Calculated properties

| compound | space group | system | theory | remark | result | lab value |
|---|---|---|---|---|---|---|
| AgInSeS | I2_12_12_1, #24 | holes in the valence band | HSE06 with spin–orbit coupling | - | maximum S²σ/τ at 300 K for abs(S) ≥ 100 μV/K 8.1 ×10¹⁰ W/(m K² s) | - |
| Y2RuRh3Si4 | P-4m2, #115 | - | r2SCAN | - | number of electrons in occupied 4d states per Y atom 2.0; Y 4d-band center vs. EF (occupied states) -2.92 eV; number of electrons in occupied 4d states per Ru atom 7.5; Ru 4d-band center vs. EF (occupied states) -2.72 eV; number of electrons in occupied 4d states per Rh atom 8.4; Rh 4d-band center vs. EF (occupied states) -3.47 eV | - |
| Pt3Sn(111) on MgF2(101) (rutile structure) | - | - | r2SCAN+rVV10 | this method failed a lab check: a work of adhesion's change between two substrates | W_sep 0.62 J/m2; effective work of adhesion min(W_sep, 2γ_metal) 0.62 J/m2; Young's contact angle 130 ° | - |
| Sr3Au4Sn4 | Immm, #71 | - | Meep, on r2SCAN | - | extinction ratio of the wire grid at 365 nm 25.6 dB; wire-grid polarizer transmittance at 365 nm 66 % | - |
| amorphous Si67La19Al14 oxynitride with 30% N | - | - | r2SCAN+rVV10 | a learned potential made the glass | harmonic specific heat at 100 K 0.195 J/(g K); harmonic specific heat at 150 K 0.308 J/(g K); harmonic specific heat at 200 K 0.405 J/(g K); harmonic specific heat at 250 K 0.485 J/(g K); harmonic specific heat at 300 K 0.552 J/(g K); harmonic specific heat at 400 K 0.649 J/(g K) | - |
| TiSi3C4 | Amm2 | - | PBEsol on HSE06 bands with spin–orbit coupling | doubtful | μn (⊥ stress, avg., 300 K) 723.0 cm²/Vs | - |
| Na2Cd(SO4)2 | C2/c, #15 | electrons as charge carriers | HSE06 with spin–orbit coupling | - | thermopower S with 1e+18 carriers/cm³ at 300 K -419 uV/K; thermopower S with 1e+19 carriers/cm³ at 300 K -227 uV/K; thermopower S with 1e+20 carriers/cm³ at 300 K -76 uV/K | - |
| NaYbS2 | R-3m, #166 | - | r2SCAN | - | magnetic moment 0.00 μB per atom | saturation moment per atom = 0.4 μB (in a saturating field, in the basal plane, high-field magnetization) |